Na4HgTl3 in P-4m2 | r2SCAN | density of states at the Fermi level with spin-orbit coupling: 0.28 per eV per atom
Ag6ZnIn in P4/mmm | r2SCAN | interband ε2 averaged over 800–2500 nm: 22
K3NaTh2O6 in C2/c, absolute temperature 300 K | r2SCAN | lattice thermal conductivity κL in the a direction: 1.9 W m⁻¹ K⁻¹ | b-direction phonon thermal conductivity kph: 1.9 W m⁻¹ K⁻¹ | c-axis lattice thermal conductivity: 1.4 W m⁻¹ K⁻¹
Hg2Mo2TeO9 in P21/c | r2SCAN | average volume per atom: 15.1 Å³ per atom
KLi6TaO6 in R-3m | r2SCAN | atomization energy per atom with SOC: 4.88 eV/atom
InAs0.1875P0.8125/In0.375Al0.625As on InP(001) | HSE06 + spin-orbit coupling | conduction band offset ΔEc (positive if lower in InAs0.1875P0.8125): 0.495 eV | valence band offset ΔEv (positive if lower in In0.375Al0.625As): -0.0509 eV | calculated band gap Eg of InAs0.1875P0.8125: 1.17 eV | calculated band gap Eg of In0.375Al0.625As: 1.61 eV
Mg5NiPt4 in P4/mmm | r2SCAN | width of the hyperbolic frequency range: 0.00 eV | interband ε2 averaged over 800–2500 nm: 26
CaFe5O7 in P21/m | HSE06 | size of the largest magnetic moment inside any iron atomic sphere: 4.01 Bohr magnetons | size of the largest magnetic moment inside any oxygen atomic sphere: 0.16 Bohr magnetons
PdAg3 in Pmmn | r2SCAN | plasma frequency: 6.93 eV | √⟨v_F²⟩: 10.9 ×10⁵ m/s | ρλ: 11.6 ×10⁻¹⁶ Ω m² | lowest plasma frequency ωp: 6.82 eV | max. plasma freq.: 6.99 eV | ρλ product along the best axis: 11.4 ×10⁻¹⁶ Ω m²
SrPdPt2Ga4 in R-3m | r2SCAN | minimum Pt–Ga interatomic distance: 2.61 Å | minimum Pd–Ga interatomic distance: 2.65 Å | minimum Sr–Ga interatomic distance: 3.20 Å
h-MnScO3 | r2SCAN+U | average partial charge on manganese by Bader partitioning: 1.80 e | average partial charge on scandium by Bader partitioning: 2.13 e | average partial charge on oxygen by Bader partitioning: -1.31 e
MnIr2 in Cmmm, (311) surface, slab: large | RPBE | DFT (RPBE) adsorption energy for H*: -0.427 eV
CaSc3Al8 in P3m1 | r2SCAN | CIE 1976 lightness: 80 | CIELAB red-green coordinate a*: 0.00 | CIELAB b* (+ yellow, − blue): 2 | CIELAB chroma C*: 2
LiPbMnO4 in Imma | HSE06 | size of the largest magnetic moment inside any manganese atomic sphere: 3.38 Bohr magnetons
BaZrS3 in C2/m | PET-OMAD-S (machine-learned potential) | lowest zone-center optical phonon frequency (negative if imaginary): 14.77 cm^-1
Na16Ba6N in Im-3m | r2SCAN | minimum Ba–N interatomic distance: 2.82 Å | shortest Na–Na bond length: 3.55 Å
C8H8BrNSe2 in P21, at a pressure of 2 GPa | HISS (remark: doubtful) | harmonic mean of the directional hole effective masses: 2.349 m_e
C8H11N3O6S in P-1 | r2SCAN+rVV10 | carbon 2p occupation number per atom: 2.6 | centroid of the occupied C 2p PDOS (E_VBM = 0): -5.07 eV | hydrogen 1s occupation number per atom: 0.5 | centroid of the occupied H 1s PDOS (E_VBM = 0): -7.19 eV | oxygen 2p occupation number per atom: 4.8 | centroid of the occupied O 2p PDOS (E_VBM = 0): -3.73 eV
BaSn2 in P-3m1 | r2SCAN | average volume per atom: 35.9 Å³ per atom; vs measured: volume 34.65 Å³/atom (293 K, diffraction)
I-42d ZnGeAs2(110) on Fd-3m Si(110) | r2SCAN+rVV10 (remark: not checked against measurements) | valence band offset ΔEv (positive if lower in Si): 0.12 eV | conduction band offset ΔEc (positive if lower in Si): -0.03 eV
MgSO4 in Pnma, Li on Mg's site, in the growth that favours it most | r2SCAN with HSE06 band edges (remark: further charges may be stable) | formation energy (EF = Eg/2): -0.91 eV
Sr2MgRh2 in P4/mbm | r2SCAN | DOS at the Fermi level: 0.30 per eV per atom
Ge5Si11 in P1, (031) surface, ending in Ge5Si11 over Ge5Si11, from the bulk band edges | HSE06 | surface electron affinity χ: 4.06 eV
Sc2ZrAl5 in I4/mmm | r2SCAN | Sc 3d partial density of states at the Fermi level per eV per Sc atom: 0.76 | Zr 4d partial density of states at the Fermi level per eV per Zr atom: 0.48 | Al 3p partial density of states at the Fermi level per eV per Al atom: 0.14
ScNi4Cu in F-43m | r2SCAN | E_f: -0.27 eV/atom
cubic SrTiO3, Ti on the Sr site | HSE06 (remark: further charges may be stable; The perfect crystal gains by a distortion that a defect or a carrier set off in another calculation, so it is probably unstable at 0 K, and these numbers are for the undistorted form) | 0–0 transition energy for hole capture starting from charge state +1: 2.64 eV | lattice reorganization energy λ (h⁺ capture, initial q = +1): 1.15 eV | mean phonon energy Eph for capture of a hole by the +1 charge state: 67 meV | lower limit of the Huang-Rhys parameter for hole capture at q = +1: 17.3 | classical hole capture barrier from the configuration coordinate diagram (initial charge +1): 0.48 eV | photoluminescence peak energy for radiative recombination of a valence-band hole with the defect in charge state +1: 1.48 eV
HfTi2GeO8 in Cmmm, on the lattice of HfSn2GeO8 | MS1 | calculated energy band gap: 2.10 eV
Co3(C4O4)2(OH)2 in C2/m | r2SCAN | net magnetization: 0.39 Bohr magnetons per atom
In4HgSeTe2 in P2/m, Sb atom occupying a Hg lattice site, 1 out of 4 | PBEsol | substitution energy E_sub: -0.05 eV
phenacite-type Ge3N4 | r2SCAN | mass-specific heat capacity at room temperature: 0.421 J g⁻¹ K⁻¹
Mn2Fe3Pt2Ni in Pmm2, at a pressure of 9 GPa | HSE06 (remark: not the ground state; doubtful: it relaxed to a cell whose proportions differ from the given one's by over 8%) | average volume per atom: 13.4 Å³ per atom
Ba3Mg2Zn4 in C2/m | r2SCAN | Ba 5d partial density of states at the Fermi level per eV per Ba atom: 1.04 | Zn 3d partial density of states at the Fermi level per eV per Zn atom: 0.004